Calculated properties

DFT-PBEsol gives ordered Mo0.5W0.5 (P4/mmm, No. 123) (3 + 3 superlattice) (remark: doubtful: differences from other cells or methods may come from unequal k-meshes, smearings or other settings) a polycrystalline shear modulus in the Voigt-Reuss-Hill approximation of 136.5 GPa and a Young's modulus (Voigt–Reuss–Hill average) of 355.9 GPa.

r2SCAN+rVV10 shifted to the HSE06 gap predicts that C4H6N6O5 (P2_1, No. 4) has a long-wavelength index of refraction of 1.76, an electronic contribution to the dielectric constant of 3.09, a 589 nm refractive index of 1.82, a zero-frequency electronic birefringence Δn(0) of 0.211, a birefringence value (Δn) at λ = 589 nm of 0.290 and an Abbe number of 13.

r2SCAN+rVV10 gives a cubic Rh2P(110)/cubic AgI(110) junction a minimum interfacial distance of 2.72 Å and an interface dipole potential of -0.04 eV.

DFT-r2SCAN gives Cr1 Ru1 V1 Zr1 (P4mm, No. 99) (remark: doubtful; without LO-TO splitting) an ω_max(Γ) of 278 cm-1.

DFT-PBEsol predicts that Co4Pt3Mn2 (C2/m) (-1.2% biaxial strain in the (001) plane) has a volume per atom of 12.4 Å^3/atom.

HSE06 + SOC gives ordered ZnTe0.25Se0.75 (R3m, No. 160) an undoped Seebeck coefficient at 900 K in the density-of-states scattering model of -662 μV/K.

DFT-r2SCAN predicts that Mo3 Ni2 O8 (P6_3mc, No. 186) has a unit-cell parameter a of 5.727 Å and a cell parameter along the c axis of 9.907 Å. Experimentally, it has a = 5.747, c = 9.863 Å (15 K, neutron powder diffraction).

DFT-r2SCAN gives Al2 Ni3 Si3 (R-3m, No. 166) a crystal density of 5.06 g/cm³, a decomposition energy (negative if stable) of 11 meV atom⁻¹, a cohesive energy of 4.91 eV atom⁻¹ and an electronic density of states at the Fermi level N(EF) of 0.18 per eV per atom.

DFT-PBEsol gives Al1 In5 Sb6 (Pm, No. 6) a volume per atom of 33.7 Å^3/atom.

r2SCAN+rVV10 predicts that Ba6Ga2NF (Fm-3m) has a partial DOS of Ba 5d states at EF per eV and Ba atom of 0.50, a partial DOS of Ga 4s states at EF per eV and Ga atom of 0.018, a partial DOS of Ga 4p states at EF per eV and Ga atom of 1.24, a partial DOS of N 2p states at EF per eV and N atom of 0.018 and a partial DOS of F 2p states at EF per eV and F atom of 0.002.

PET-MAD-S 1.6 (machine-learned potential) gives Al1 Mg1 N3 Si1 (P2_1, No. 4) a lowest Γ-point phonon frequency excluding acoustic modes (imaginary reported as negative) of 241.3 cm-1.

r2SCAN + SOC predicts that hole transport in Li4 O5 W1 (P-1, No. 2) has a 300 K Seebeck coefficient when doped to 1e+18 carriers per cubic centimeter of 765 μV/K, a 300 K Seebeck coefficient when doped to 1e+19 carriers per cubic centimeter of 566 μV/K, a 300 K Seebeck coefficient when doped to 1e+20 carriers per cubic centimeter of 369 μV/K and a 300 K Seebeck coefficient when doped to 1e+21 carriers per cubic centimeter of 176 μV/K.

r2SCAN + SOC gives HfCo2Pd (P4/mmm) a Hf orbital moment for magnetization along the c axis of -0.015 μB, a Co orbital moment for magnetization along the c axis of 0.063 μB, a Pd orbital moment for magnetization along the c axis of 0.007 μB, a Co orbital magnetic moment (spin quantization axis along a) of 0.062 μB and a Pd orbital magnetic moment (spin quantization axis along a) of 0.005 μB.

DFT-r2SCAN predicts that La4RuZn (F-43m) has an electron population outside the atomic regions per formula unit of 0.03.

r2SCAN+rVV10 predicts that a vertical SnS2/GeBi2Te4 heterostructure of monolayers has an Eb of 13.5 meV Å⁻², an interfacial distance of 3.48 Å and an interface dipole energy of 0.186 eV.

DFT-r2SCAN gives Ca1 Na1 O9 P3 (P-1, No. 2) an electron effective mass along a direction 5° from [100] of 0.49 mₑ, an electron effective mass along a direction 20° from [011] of 0.53 mₑ and an electron effective mass along a direction 19° from [01−1] of 0.60 mₑ.

DFT-r2SCAN gives Cu1 Hf1 Pd1 (I4mm, No. 107) (-1.5% biaxial strain in the (110) plane, other dimensions held) a theoretical band gap of 0.00 eV.

DFT-r2SCAN predicts that WNi2P4 (P-6m2) has a volume per atom of 13.9 Å^3/atom.

r2SCAN+rVV10 predicts that Ag1 Cl6 Tl1 Zn2 (C2/c, No. 15) has an average atomic basin volume of thallium from Bader analysis of 30.9 Å³, an average atomic basin volume of silver from Bader analysis of 21.8 Å³, an average atomic basin volume of zinc from Bader analysis of 12.6 Å³ and an average atomic basin volume of chlorine from Bader analysis of 31.0 Å³.

PET-OMat-S (machine-learned potential) gives CaLa2Ir (R3m) (at 6 GPa) (remark: without LO-TO splitting) an ω_max(Γ) of 164 cm-1.

DFT-r2SCAN gives Cs4 O5 Po1 (I4, No. 79) a ΔEf of -1.34 eV atom⁻¹.

r2SCAN+rVV10 predicts that BaAg2AlSe4 (I222) has a 44 component of the elastic stiffness tensor in Voigt notation of 17.5 GPa, a 55 component of the elastic stiffness tensor in Voigt notation of 14.5 GPa and a 66 component of the elastic stiffness tensor in Voigt notation of 24.9 GPa.

DFT-r2SCAN predicts that pyrochlore Yb2Ge2O7 (at 300 K) has a frequency at 50% cumulative lattice thermal conductivity for 100 nm grains of 86 cm-1 and a frequency at 90% cumulative lattice thermal conductivity for 100 nm grains of 276 cm-1.

PET-OMAD-S+D3(BJ) (machine-learned potential) gives Cl6 Ir1 Na1 Rb2 (P-3m1, No. 164) a C44 of 2.04 GPa, a Poisson's ratio from the Hill-averaged bulk and shear moduli of 0.297, a longitudinal sound velocity vl (polycrystalline) of 2.361 km s⁻¹, a speed of sound (shear waves, polycrystal) of 1.269 km s⁻¹ and an elastic Debye temperature θD of 143.5 K.

DFT-r2SCAN predicts that Li on InP(110) has an interface energy per unit area of -3.01 J/m2.

GAM predicts that Ir1 Rh3 (Pm-3m, No. 221) (+1.5% uniaxial strain along [001]) has a lowest Γ-point phonon frequency excluding acoustic modes (imaginary reported as negative) of 163.3 cm-1.

LAK predicts that Cd2SeTe (P4/nmm) (-1.5% uniaxial strain along [100]) has a density of electronic states g(E) within roughly 0.2 eV on either side of the Fermi level of 0.144 states/eV per atom.

DFT-r2SCAN gives Mg1 Mo1 Pd6 (P4/mmm, No. 123) a rigidity modulus of 87.4 GPa, a Young's modulus of 226 GPa, a Poisson's ratio σ of 0.29, a crystal density of 10.5 g/cm³, a K of 183 GPa and a universal anisotropy of 0.60.

DFT-HSE06 predicts that Si-site Be adjacent to Si-site Al in 4H-SiC (P6_3mc, No. 186) (remark: Al_Si–Be_Si(+1) may not be converged; at or just beyond a band edge in HSE06) has a (+/0) CTL above the VBM of -0.07 eV and a (+/0) CTL below the CBM of 3.21 eV.

DFT-r2SCAN predicts that Ir1 Ni6 Zn2 (C2/m, No. 12) has a ρλ figure of merit along the worst transport axis of 19.7 ×10⁻¹⁶ Ω m².

DFT-r2SCAN predicts that Zr2BiP (R3m) has a per-atom electron population of the occupied P(3p) states of 3.7 and a P 3p-band center vs. EF (occupied states) of -4.27 eV.

DFT-PBEsol gives S1 Se1 Ti1 (C2, No. 5) (C2 order) a relative energy vs. I212121 ordering of 0.003 meV atom⁻¹.